First-principles data

Compound, Symmetry, Case, Method, Remark, Result, expt.
orthorhombic Dy2S4Sr, "Pnma, #62", -, r²SCAN, 4f levels left out, energy above the convex hull 0.0 meV/atom; mass density 5.23 g/cc, "density = 5.29 g/cm³ (CaFe2O4 type, X-ray density)"
monoclinic Se4SnY2, "C2/m, #12", -, r2SCAN with spin–orbit coupling, "The undoped crystal's own electrons and holes change the coefficient by 10 μV/K or more up to 10¹⁸ per cm³ at 900 K, and the second set's often at heavier doping and lower temperature too. Those values hang on the gap, and on giving electrons and holes the same relaxation time. r2SCAN usually makes a gap too narrow. HSE06 gives these bands a gap of 1.20 eV", intrinsic thermopower along the most conductive direction at 600 K -67 μV/K; intrinsic thermopower along the most conductive direction at 900 K -75 μV/K; intrinsic thermopower along the second most conductive direction at 600 K -230 μV/K; intrinsic thermopower along the second most conductive direction at 900 K -133 μV/K; undoped Seebeck coefficient along the third-best conducting direction at 600 K -140 μV/K; undoped Seebeck coefficient along the third-best conducting direction at 900 K -137 μV/K, -
tetragonal Ca2Ge4InPd3, "P-4m2, #115", -, r²SCAN, -, ρ × λ (worst axis) 21.3 ×10⁻¹⁶ Ω m², -
orthorhombic NiRh2(010) surface, "Pmmn, #59", 9.2-Å-thick slab, HSE03, doubtful, E_vac − EF 4.66 eV, -
monoclinic Co3Li4MgO8, "C2/m, #12", -, r2SCAN+U, "One compound that might be among its lowest competing phases, Li14MgCo13O28 (from the Materials Project, space group P-1, with 56 atoms in its primitive cell), went uncalculated, so the energy above the hull may be too low", energy above the convex hull 21 meV/atom, -
M-YTaO4, C2/c, +3% uniaxial strain along [100], PET-OMAD-S (machine-learned potential), without LO-TO splitting, highest phonon wavenumber at q = 0 (without LO–TO splitting) 790 cm-1, "unstrained YTaO4 (C2/c): highest zone-centre phonon = 825 cm⁻¹ (powder, Raman at room temperature)"
monoclinic BeO3Sr2, "C2/c, #15", -, HSE, -, "theoretical smallest direct band-gap energy Eg,dir 5.26 eV; theoretical E_gap with SO coupling 5.20 eV", -
tetragonal MnN, "I4/mmm, #139", biaxially strained by -1% in the (100) plane, LDA, -, net magnetic moment μ 0.00 μB per atom, -
tetragonal Au13Zn3, "P4mm, #99", -, r²SCAN, -, electronic density of states at the Fermi level N(EF) 0.26 per eV per atom, -
rhombohedral Ir2Ni3(10-11) surface, "R-3m, #166", 4.5-Å-thick slab, r²SCAN, -, net magnetic moment μ 0.87 μB per atom, -
LaGaTiO5, C2/c, -, HSE, -, theoretical band-gap energy 4.55 eV, -
rhombohedral CrMgO12P3Ti, "R3c, #161", -, r2SCAN+U and HSE06, signs depend on the cell's orientation, piezo constant e15 -0.14 C/m²; piezo constant e22 0.06 C/m²; piezo constant e31 -0.07 C/m²; piezo constant e33 -0.10 C/m², -